Calculated properties

C13H11ClF2N2O3 in P-1, No. 2 / HSE06 hybrid DFT / calculated direct band gap: 3.58 eV / calculated band gap in the presence of spin-orbit coupling: 3.57 eV
Ag2NbP2S8 in Pnma, No. 62 / PBE+D3 / heat of formation: -0.40 eV per atom
DyNiIn2 in Cmcm / r2SCAN meta-GGA / Drude plasma energy ħΩ_p: 3.63 eV / √⟨v_F²⟩: 5.03 ×10⁵ m/s / ρ·λ: 20.1 ×10⁻¹⁶ Ω m² / lowest plasma frequency ω_p: 2.89 eV / plasma frequency along the direction where it is highest: 4.36 eV / ρλ product along the best axis: 14.1 ×10⁻¹⁶ Ω m²
LaPd6Al in P4/mmm / r2SCAN meta-GGA / La 5d PDOS at E_F (states/eV/La atom): 0.33 / La 4f PDOS at E_F (states/eV/La atom): 0.022 / Pd 4d PDOS at E_F (states/eV/Pd atom): 0.34 / Al 3p PDOS at E_F (states/eV/Al atom): 0.12
RbBa(NH2)3 in C2/c / r2SCAN shifted to the HSE06 gap / E_onset (direct absorption, α = 1/μm): 3.59 eV / calculated optical absorption onset relative to E_g: 0.12 eV / E_onset (direct absorption, α = 10/μm): 5.34 eV / absorption coefficient at 589 nm from direct transitions: 0.00 per μm / photovoltaic efficiency limit of a 0.5 μm film from direct optical transitions: 0.8 %
Sc2FeRh intermetallic in P4/mmm, No. 123 / r2SCAN meta-GGA / average imaginary part of the interband relative permittivity (800–2500 nm): 33
Ba2LaSbO6 in R-3, at 300 K / r2SCAN meta-GGA / median mean free path Λ of thermal energy carriers: 1.6 nm / median phonon group velocity (heat-carrying modes): 1.8 km/s / median heat-carrier lifetime: 0.92 ps
Sc12MoC7 in R-3 / r2SCAN meta-GGA / zz component of the Mo electric-field-gradient tensor in its principal axis system: -2.90 ×10²¹ V/m² / Mo quadrupolar asymmetry parameter η_Q: 0.00 / modulus of the molybdenum nuclear quadrupole coupling e²Qq/h: 1.54 MHz / highest nuclear quadrupole resonance frequency of molybdenum: 0.462 MHz
CsYbSe2 (cesium ytterbium selenide) in P6_3/mmc, No. 194 / DFT (PBEsol) (remark: 4f levels left out) / reciprocal of the direction-averaged inverse hole effective mass: 0.497 m0
IrF4 (iridium tetrafluoride) in Fdd2, No. 43, at 7.5 GPa / SCAN / calculated energy band gap: 0.43 eV
BeZnSn2As4 (beryllium zinc tin arsenide) in I-4, No. 82 / HSE12 / cell volume per atom: 23.6 A^3/atom
BiCu3Ni4O12 (bismuth copper nickel oxide) in Im-3, No. 204 / r2SCAN+U / imaginary dielectric function ε_2 (interband only) at 3 eV: 6.9 / imaginary dielectric function ε_2 (interband only) at 5 eV: 3.6
Ra2LuIrO6 (radium lutetium iridium oxide) in Fm-3m, No. 225 / r2SCAN meta-GGA / heat of formation: -2.55 eV per atom
SrMg3Rh2 in P6/mmm / r2SCAN meta-GGA / zz component of the Rh electric-field-gradient tensor in its principal axis system: -6.65 ×10²¹ V/m² / Rh quadrupolar asymmetry parameter η_Q: 0.59
Li3NpSn2Se6 (lithium neptunium tin selenide) in C2/m, No. 12 / r2SCAN meta-GGA / Li–Se nearest-neighbor distance: 2.81 Å / Np–Se nearest-neighbor distance: 2.82 Å / Sn–Se nearest-neighbor distance: 2.90 Å
BaNb8O14 in Pbam, (100) surface, ending in 3 O over O, from the bulk band edges / r2SCAN meta-GGA / surface ionization potential (IP): 5.51 eV
rock-salt EuS in Fm-3m / r2SCAN+rVV10 / polycrystalline shear modulus G: 42.7 GPa / isotropic Young's modulus: 103 GPa / isotropic Poisson's ratio: 0.201 / C11: 152 GPa / C12: 9.7 GPa / C13: 9.7 GPa [lab value: C11 = 131 GPa (cubic, 77 K), C12 = 11 GPa (ultrasonic velocity)]
BiCoPaO5 (bismuth cobalt protactinium oxide) in C2/c, No. 15 / r2SCAN+U / energy separation to the next valence band of the same spin: 0.00 eV
Ni2AgSn intermetallic in Ama2, No. 40, at 2 GPa / SevenNet-l3i5 (machine-learned potential) / cell volume per atom: 14.8 A^3/atom
Pb6S2Se3 in C2/m, No. 12 / r2SCAN meta-GGA / mean nearest-neighbour (NN) distance of sulfur for a coordination number of 6: 2.986 Å / mean nearest-neighbour (NN) distance of selenium for a coordination number of 6: 3.049 Å
V5Si in Cmmm / r2SCAN meta-GGA / density of states at the Fermi energy: 0.79 per eV per atom
Ir3Si7 (iridium silicide) in Im-3m, No. 229 / r2SCAN meta-GGA / average QTAIM charge of Ir: -2.15 e / average QTAIM charge of Si: 0.92 e
LiCaBi intermetallic in Pnma, No. 62 / r2SCAN meta-GGA / shear modulus G: 26 GPa / E-modulus: 62 GPa
Co2Cu2NiAg intermetallic in Amm2, No. 38 / BEEF-vdW / DOS near E_F (about ±0.2 eV): 1.173 states/eV per atom / near-E_F spin polarization: -72.31 % / maximum local spin moment: 1.720 Bohr magnetons
F11Fe6O in Cm, No. 8 / HSE06 hybrid DFT / calculated energy band gap: 1.79 eV
NiMn2Te6 (nickel manganese telluride) in P-31m, No. 162 / r2SCAN+rVV10 / heat of formation: -0.32 eV per atom
matlockite lead chlorofluoride / r2SCAN shifted to the HSE06 gap / refractive index extrapolated to infinite wavelength: 2.06 / electronic dielectric constant: 4.24 / RI at 589 nm: 2.12 / long-wavelength birefringence: 0.100 / birefringence at 589 nm: 0.113 / Abbe's number: 27 [lab value: refractive index = 2.1 (matlockite, at 589 nm)]
MoMnFe2 intermetallic in F-43m, No. 216 / r2SCAN+SOC / orbital magnetic moment of manganese with spins along the a axis: 0.011 Bohr magnetons
Ba2HgS5 (barium mercury sulfide) in Pnma, No. 62 / DFT (PBEsol) / heat of formation: -1.21 eV per atom
CsAgSnBr4 (cesium silver tin bromide) in P2_1/m, No. 11 / r2SCAN+rVV10 / calculated SOC-corrected minimum direct gap: 2.82 eV
VRu2P (vanadium ruthenium phosphide) in Cmcm, No. 63 / r2SCAN+SOC / V orbital moment for magnetization along the c axis: -0.006 Bohr magnetons
ordered AgCl0.5Br0.5 in Fmm2, No. 42 / PET-MAD-S 1.6 (machine-learned potential) / cell volume per atom: 31.6 A^3/atom